{"compound": "Ni₃Fe₂SbP₆O₂₄", "space_group": "R3", "method": "DFT-HSE06", "calculated energy band gap [eV]": 0.0}
{"compound": "V2Ru3Ge", "space_group": "Cmmm", "method": "DFT-r2SCAN", "calculated energy band gap [eV]": 0.0}
{"compound": "TiZr₂Cr₂O₁₂", "space_group": "Pbcn", "method": "DFT-HSE06", "calculated energy band gap [eV]": 3.3}
{"compound": "Pb2Sn2HgS5", "space_group": "Cm", "system": "+1.5% biaxial strain in the (010) plane", "method": "WC", "calculated energy band gap [eV]": 0.6}
{"compound": "PdHf₂N", "space_group": "P6₃/mmc", "method": "DFT-HSE06", "calculated energy band gap [eV]": 0.0}
{"compound": "Cd₂BeO₃", "space_group": "Imm2", "system": "-2.4% biaxial strain in the (001) plane, other dimensions held", "method": "DD-RSH-CAM", "calculated energy band gap [eV]": 3.0}
{"compound": "NbAs", "space_group": "I41md", "method": "r2SCAN+D3(BJ)-ATM+SOC", "calculated energy band gap [eV]": 0.0, "experiment": "band gap = 0 eV (a metal, no gap)"}
{"compound": "alpha-GeTe", "system": "-2.4% biaxial strain in the (10-10) plane, other dimensions held", "method": "DFT-HSE06", "calculated energy band gap [eV]": 0.4, "experiment": "unstrained GeTe (R3m): optical gap = 0.8 eV (crystalline, approximate absorption edge, probably Burstein-shifted above the true gap)"}
{"compound": "Ba₄SbTe₂I", "space_group": "Fmmm", "method": "DFT-HSE06", "calculated energy band gap [eV]": 1.2}
{"compound": "ZnMgGe", "space_group": "P4/nmm", "method": "DFT-r2SCAN", "calculated energy band gap [eV]": 0.0}
{"compound": "LaCa₂GeS₄Cl₃", "space_group": "Cmc2₁", "method": "DFT-HSE06", "calculated energy band gap [eV]": 3.6}
{"compound": "BiSbGeO₅", "space_group": "Cm", "system": "+2.4% uniaxial strain along [001]", "method": "BEEF-vdW", "calculated energy band gap [eV]": 2.2}
{"compound": "ordered Rb₀.₅Na₀.₅CaP", "space_group": "P4mm", "method": "DFT-HSE06", "calculated energy band gap [eV]": 1.8}
{"compound": "Pd₈Ti₂Sb", "space_group": "C2/m", "method": "DFT-r2SCAN", "calculated energy band gap [eV]": 0.0}
{"compound": "AlZnMg₆", "space_group": "P4/mmm", "method": "mBEEF", "calculated energy band gap [eV]": 0.0}
{"compound": "WNb₉O₂₅", "space_group": "C2", "method": "DFT-HSE06", "calculated energy band gap [eV]": 0.1}